Simulation summary

Within PET-MAD-S 1.6 (machine-learned potential), Ga2Ru3Ta3 (space group R3m, No. 160) is found to have a ΔH_f of -0.34 eV per atom.

TiZnCu2S4 (space group P-42m, No. 111) was studied in HSEsol, where its ΔH_f equals -0.82 eV per atom.

Within r²SCAN, W3Se4 (space group P6_3/m, No. 176) is found to have a ΔH_f of -0.13 eV per atom.

Within r²SCAN, Ti2BC (space group Cmcm, No. 63) is found to have a ΔH_f of -0.95 eV per atom.

YLiSe2 (space group R-3m, No. 166) was studied in r²SCAN, where its ΔH_f equals -1.97 eV per atom.

Within DFT-LDA, Al4N3Sb (space group Pmm2, No. 25) is found to have a ΔH_f of -1.04 eV per atom.

Within r²SCAN, Mn9Ta2Zr (space group R-3m, No. 166) is found to have a ΔH_f of -0.02 eV per atom.

Within rVV10, nickel thiogallate (NiGa2S4) (space group C2/m, No. 12) is found to have a ΔH_f of -0.67 eV per atom.

Re3Tm2Si5 (space group P4/mnc, No. 128) was studied in r²SCAN, where its ΔH_f equals -0.63 eV per atom.

Within r²SCAN, InCu5Gd (space group R-3m, No. 166) is found to have a ΔH_f of -0.23 eV per atom.

Ru2RbCsS4 (space group Cm, No. 8) was studied in r2SCAN+rVV10, where its ΔH_f equals -0.80 eV per atom.

MoYN2 (space group Pnma, No. 62) was studied in r²SCAN, where its ΔH_f equals -1.31 eV per atom.

Within r²SCAN, Cu3PdMg4 (space group P4/mmm, No. 123) is found to have a ΔH_f of -0.23 eV per atom.

Cd3GeO5 (space group P4/nmm) was studied in r²SCAN, where its ΔH_f equals -1.48 eV per atom.

Within r²SCAN, In2ZnGd (space group C2/m, No. 12) is found to have a ΔH_f of -0.40 eV per atom.

Within RPA@r2SCAN, PdAg3 (space group I4/mmm, No. 139) is found to have a ΔH_f of -0.07 eV per atom.

Within rev-vdW-DF2, Sc5Ga3 (space group P63/mcm) is found to have a ΔH_f of -0.54 eV per atom. As measured, Sc5Ga3 (P63/mcm) has a formation enthalpy of -475 kJ/mol (by high-temperature direct synthesis calorimetry).

Within r²SCAN, CsGdBeF6 (space group P21/m) is found to have a ΔH_f of -3.85 eV per atom.

InGaB2N4 (space group I-42m) was studied in DFT-LDA (remark: doubtful: it includes the strain energy of another functional's geometry), where its ΔH_f equals -0.50 eV per atom.

Rh2CoFe5 (space group P4/mmm, No. 123) was studied in MACE-MPA-0 (machine-learned potential), where its ΔH_f equals -0.03 eV per atom.

Within r²SCAN, V4Bi3LaO16 (space group C222, No. 21) is found to have a ΔH_f of -2.40 eV per atom.

Within r²SCAN, GaPtFeTi (space group F-43m, No. 216) is found to have a ΔH_f of -0.62 eV per atom.

Within r²SCAN, Al2GaPd2Ba (space group Cmcm, No. 63) is found to have a ΔH_f of -0.71 eV per atom.

Within r²SCAN, triclinic ruthenium tetraphosphide is found to have a ΔH_f of -0.53 eV per atom.

zirconium oxide (ZrO2) (space group C2/m, No. 12) was studied in AM05, where its ΔH_f equals -3.43 eV per atom. Measurements on ZrO2 (baddeleyite, P21/c) find a formation enthalpy of -1100.6 kJ/mol.

CrTl2NaBr6 (space group P2_1/c, No. 14) was studied in r2SCAN+U+rVV10, where its ΔH_f equals -1.13 eV per atom.

Within r2SCAN+rVV10, Ba2SeBr2 (space group R-3m) is found to have a ΔH_f of -2.39 eV per atom.

Sn4Y (space group Imma, No. 74) was studied in r²SCAN, where its ΔH_f equals -0.28 eV per atom.

Hf5C2 (space group I4_1/a, No. 88) was studied in r²SCAN, where its ΔH_f equals -0.58 eV per atom.

Within r2SCAN+rVV10, TcRb2Br6 (space group Fm-3m, No. 225) is found to have a ΔH_f of -1.31 eV per atom.

Within MACE-MPA-0 (machine-learned potential), CrSi2 (space group P4/mmm) (remark: not the ground state) is found to have a ΔH_f of -0.15 eV per atom. Experiment gives CrSi2 (P6222) a formation enthalpy of -23.1 kcal/mol (298 K).

Al2CoCu (space group P4/mmm, No. 123) was studied in WC, where its ΔH_f equals -0.40 eV per atom.